With DFT-r2SCAN, we obtain for Na2HgO2 in I4/mmm a nearest-neighbour Hg–O distance of 1.98 Å and a nearest-neighbour Na–O distance of 2.32 Å. With DFT-HSE06, we obtain for MgZnNi₄O₈ in C2/m, No. 12 a theoretical energy gap of 1.91 eV. With r2SCAN+rVV10, we obtain for RbNaPdSb2 in Cmcm an electric field gradient (EFG) V_zz at antimony nuclei of 27.9 ×10²¹ V/m², a (V_xx − V_yy)/V_zz at the Sb site of 0.07, a Sb NQCC (absolute value) of 366 MHz and a position of the highest-frequency peak in the antimony NQR spectrum of 110 MHz. With DFT-HSE06, we obtain for perovskite strontium ferrate(IV) a theoretical energy gap of 0.00 eV. Measurements on SrFeO3 (Pm-3m) find a band gap of 0.0 eV (film, ellipsometry). With DFT-r2SCAN, we obtain for Hf₃O₃N₂ in Cmc2₁, No. 36 a bulk modulus B of 193 GPa. With r2SCAN+rVV10, we obtain for hexagonal Pr (0001) on a cubic CeO₂ (111) substrate (remark: this method failed a lab check: work of separation) a work of separation W_sep of 2.76 J m-2. Calculations on AgTi₄ in I4/mmm, No. 139 (+4.5% [100]/[001] shear strain) with DFT-r2SCAN yield a minimum optical phonon frequency ω_min at the Γ point (imaginary modes negative) of 93.43 1/cm. With r2SCAN+rVV10, we obtain for FrGdSe4 in P4/nbm a CBM effective mass of 0.53 mₑ. With DFT-r2SCAN, we obtain for SrMnAl4 in Pmma a number of electrons in occupied 3d states per Mn atom of 5.9, a Mn 3d-band center vs. E_F (occupied states) of -2.43 eV, a number of electrons in occupied 3p states per Al atom of 2.3 and an Al 3p-band center vs. E_F (occupied states) of -3.09 eV. With DFT (LDA), we obtain for Au₄Cu₃ in I4/mmm, No. 139 a density of states within about 0.4 eV of the Fermi energy of 0.256 states/eV per atom. With r2SCAN+rVV10, we obtain for InCrTe₂ in R3̄m, No. 166 a nearest-neighbour Cr–Te distance of 2.83 Å and a nearest-neighbour In–Te distance of 3.17 Å. Calculations on holes in glaserite-type K₃NaCr₂O₈ with HSE06 + SOC yield a 600 K Seebeck coefficient when doped to 1e+18 carriers per cubic centimeter of 857 μV/K, a 600 K Seebeck coefficient when doped to 1e+19 carriers per cubic centimeter of 659 μV/K, a 600 K Seebeck coefficient when doped to 1e+20 carriers per cubic centimeter of 461 μV/K and a 600 K Seebeck coefficient when doped to 1e+21 carriers per cubic centimeter of 263 μV/K. With r2SCAN+rVV10, we obtain for amorphous indium tin gallium oxide (In₀.₇₇Sn₀.₁₇Ga₀.₀₆O₁.₅₈₅) (remark: a learned potential made the glass) a mass density ρ_m of 6.80 g cm⁻³. With DFT-r2SCAN, we obtain for LaPd4In2 in I4/mmm a temperature coefficient of resistance (TCR) at room temperature of 0.34 % per K, a 77 K resistivity of 3.2 uOhm cm, a 8 nm wire resistivity at room temperature along the best of three axes of 26 uOhm cm, a current-weighted MFP at room temperature of 9.1 nm, a transport relaxation time τ_tr (Drude model, 300 K) of 11 fs and an electron thermal conductivity k_e at room temperature (WF law) of 47 W/m·K. With DFT-r2SCAN, we obtain for Na₂LiAgCl₄ in Imma, No. 74 a heat of formation of -1.71 eV atom⁻¹. With DFT-r2SCAN, we obtain for a self-trapped electron in ternary skutterudite Ge₃Ir₂S₃ (remark: no self-trapped carrier was found) an energy gain of the trapped state over the delocalized state of 0.00 eV. With r2SCAN+rVV10 and r2SCAN, we obtain for C3H9Cl3GaOP in Cc a maximum longitudinal piezoelectric coefficient e_33* of 0.21 C/m² and an unsigned hydrostatic piezo coefficient d_h of 9.1 pC/N. Calculations on a random alloy of Nb0.25V0.75As2 in C2/m with DFT-r2SCAN yield a ΔE_mix of 14.9 meV/atom, a regular-solution interaction parameter of 0.238 eV per shared site, a crystallographic density D_x of 7.05 g cm⁻³ and a relative volume deviation from Vegard's law of 0.3 %. Calculations on S vacancy in 2H-MoS2 in P63/mmc (in the growth that favours it most) with r2SCAN+rVV10 with HSE06 band edges (remark: The perfect crystal gains by a distortion that a defect or a carrier set off in another calculation, so it is probably unstable at 0 K, and these numbers are for the undistorted form) yield a formation energy (charge 0, Fermi level at VBM) of 1.53 eV, a formation energy (charge -1, Fermi level at VBM) of 2.49 eV and a formation energy (charge -2, Fermi level at VBM) of 4.14 eV. Calculations on LaY5Se6 in C2/m with DFT-r2SCAN yield an unscreened Drude plasma energy of 5.49 eV, a minimum principal-axis bare plasma energy ħω_p,min of 5.31 eV, a lowest plasmon energy of 2.73 eV, an optical transparency window width ΔE above the plasmon of 0.00 eV, a −ε_1/ε_2 at 633 nm of 1.7 and an absorptance averaged over the solar spectrum in the opaque limit of 32 %. With r2SCAN with HSE06 band edges, we obtain for Ho incorporated on the Bi sublattice in BiMg₂O₂(PO₄) in Pnma, No. 62 (remark: 4f levels left out) a transition level ε(0/+) measured from the VBM of 1.02 eV and a transition level ε(0/+) measured down from the CBM of 4.06 eV. Calculations on the (101) surface plane of BaPd₂SbP in I4/mmm, No. 139 (outermost layer Ba, subsurface P) with DFT-r2SCAN yield a work function φ of 2.94 eV. With HSE06+BSE, we obtain for Sr₂CdC₃N₆ in C2/m, No. 12 a binding energy E_b of the lowest-energy direct exciton of 1.014 eV and a n at 589 nm including e–h interaction of 1.953. With DFT-r2SCAN, we obtain for Ca₂Pd₄GeSi in P3̄m1, No. 164 a Re ε_r at 633 nm wavelength of -5.5 and an absorptive part ε_2 of the complex permittivity for 633 nm light of 4.3. Calculations on cubic cobalt diselenide in Pa3̄, No. 205 with DFT-r2SCAN yield a vibrational free energy at 50 K of 33 meV/atom, a vibrational free energy at 100 K of 30 meV/atom, a vibrational free energy at 200 K of 14 meV/atom, a vibrational free energy at 298 K of -13 meV/atom, a vibrational free energy at 600 K of -139 meV/atom and a vibrational free energy at 1000 K of -365 meV/atom. With DFT-r2SCAN, we obtain for KLiBeCl4 in P21/m a nearest-neighbour Be–Cl distance of 2.00 Å, a nearest-neighbour Li–Cl distance of 2.38 Å and a nearest-neighbour K–Cl distance of 3.19 Å. With DFT-r2SCAN, we obtain for Ag2BiScSe4 in P2/m a shear modulus of elasticity of 19.3 GPa, a Young modulus of 52.5 GPa, a lateral contraction ratio ν of 0.36, a crystallographic density D_x of 6.93 g cm⁻³, an inverse volume compressibility of 62.8 GPa and an A_U of 1.3. Calculations on MgLa₂Y in I4̄m2, No. 119 with DFT-r2SCAN yield a heat of formation of 0.01 eV atom⁻¹. With MACE-MPA-0 (machine-learned potential), we obtain for PbRuO₃ in P2₁/m, No. 11 (remark: doubtful: it relaxed to a cell whose proportions differ from the given one's by over 8%) a G_Hill of 21.16 GPa, a modulus of elasticity (Hill average) of 58.07 GPa, a ν_H of 0.372, an aggregate compressional wave velocity V_P of 3.488 km s⁻¹, a transverse elastic wave velocity in the polycrystal of 1.574 km s⁻¹ and a Θ_D (elastic) of 220.0 K. With HISS+SOC, we obtain for Ag2Pt2AlGa in Pm a density of states within about 0.4 eV of the Fermi energy of 0.193 states/eV per atom. With SevenNet-0 (machine-learned potential), we obtain for Li₄Sr₃Sn₂N₆ in C2/m, No. 12 an average volume per atom of 14.8 Å³/atom. Calculations on KNa₂TaS₄ in Pmn2₁, No. 31 with r2SCAN+rVV10 yield a Na NQCC (absolute value) of 3.11 MHz, a position of the highest-frequency peak in the sodium NQR spectrum of 1.56 MHz, an electric field gradient (EFG) V_zz at tantalum nuclei of -15.9 ×10²¹ V/m², a (V_xx − V_yy)/V_zz at the Ta site of 0.45, a Ta NQCC (absolute value) of 1220 MHz and a position of the highest-frequency peak in the tantalum NQR spectrum of 256 MHz.